First-principles data

Q: What does DFT (r2SCAN) give for GaPO4 (Cmcm) (on the lattice of GaVO4)?
A: The wavenumber of the lowest-lying optical phonon at the Brillouin zone centre (negative if imaginary) is -93.19 cm-1, the average ε_∞ is 3.189 and the long-wavelength refractive index n_∞ averaged over polarisation directions is 1.786.
As measured, unstrained GaPO4 (P3121) has an electronic permittivity of 2.57 (optical). As measured, unstrained GaPO4 (cristobalite type) has a refractive index of 1.56 (at 589 nm).

Task: estimate the DFT (r2SCAN) result for La2Sn5 (Cmmm, #65).
Answer: elastic constant C11 101 GPa, elastic constant C12 40.5 GPa, elastic constant C13 42.7 GPa, elastic constant C22 67.0 GPa, elastic constant C23 39.0 GPa and elastic constant C33 96.4 GPa